First-principles data

PbLaO2Cl in P21/m by HSE06 -> calculated electronic band gap 4.20 eV
NaYMgSe3 in R3m by r2SCAN+rVV10 -> volume 25.6 A^3/atom
GaO(OH) in Cm by r2SCAN -> ΔEf -1.71 eV/atom [experiment: GaO(OH) (Pnma): formation enthalpy = -705.1 kJ/mol (powder, from solubility measurements and heat-capacity entropy)]
cubic Cs2NaInF6 in Fm-3m by HSE06 -> calculated electronic band gap 7.82 eV
hexagonal V4C2N in P6_3/mmc by r2SCAN -> density 5.98 g cm⁻³, cohesive energy of the solid 6.27 eV/atom, DOS at the Fermi level 0.507 per eV per atom
orthorhombic lutetium monosilicide in Cmcm by r2SCAN -> volume 19.8 A^3/atom
rhombohedral cadmium phosphorus triselenide in R-3 by r2SCAN -> clamped-ion permittivity ε∞ computed with the r2SCAN functional 7.09
Au3In in Pmmn, (100) surface, 9.4 Å film by PBE (remark: doubtful: it includes the strain energy of another functional's geometry) -> surface formation energy 0.48 J/m2